First-principles data

perovskite samarium chromite
functional: r2SCAN+D4
volume: 11.2 Å³/atom
observed: SmCrO3 (Pm-3m): volume 11.50 Å³/atom (diffraction)

Co3 Ti1 (I4/mmm)
functional: TM
volume: 11.5 Å³/atom
observed: Co3 Ti1 (Pm-3m): volume 11.38 Å³/atom (diffraction)

Ca1 In4 La5 (P4/mmm)
functional: r2SCAN meta-GGA
volume: 32.9 Å³/atom

MnP-type molybdenum monoarsenide (Pnma)
functional: r2SCAN meta-GGA
volume: 16.3 Å³/atom

SrMnSb2 (P4/nmm)
functional: DFT (PBEsol)
volume: 26.3 Å³/atom

KEu2MoO6 (C2/m)
functional: r2SCAN meta-GGA
volume: 15.0 Å³/atom

La1 Pd5 Sb2 (Immm)
functional: r2SCAN meta-GGA
volume: 20.0 Å³/atom

In5P4Sb (I-4m2), -1.5% uniaxial strain along [001]
functional: r2SCAN meta-GGA
volume: 27.3 Å³/atom

Pa1 Se4 Sn2 (Pbam)
functional: r2SCAN+rVV10
volume: 30.8 Å³/atom

B6 Hf2 Mg1 (P6/mmm)
functional: DFT (PBEsol)
volume: 9.6 Å³/atom

Al6 C3 N2 (R3̄m), uniaxial strain ∥ [11̄00]: -0.5%
functional: r2SCAN meta-GGA
volume: 11.1 Å³/atom
observed: unstrained Al6 C3 N2 (R-3m): volume 11.08 Å³/atom (diffraction)

Cu1 Lu3 Se7 Si1 (P6₃)
functional: r2SCAN meta-GGA
volume: 22.4 Å³/atom

Ba2 Ge1 O6 Pb1 (P4/mmm)
functional: optB86b-vdW
volume: 14.4 Å³/atom

CuIn₀.₃₇₅B₀.₆₂₅S₂ (I4̄2d), configurationally random alloy
functional: r2SCAN meta-GGA
volume: 16.5 Å³/atom

Mg0.1Zn0.9SiAs2 (I-42d), random alloy
functional: r2SCAN meta-GGA
volume: 21.6 Å³/atom

calcium gallate (Fd3̄m)
functional: r2SCAN meta-GGA
volume: 11.7 Å³/atom
observed: CaGa2O4 (P21/c): volume 13.29 Å³/atom (diffraction)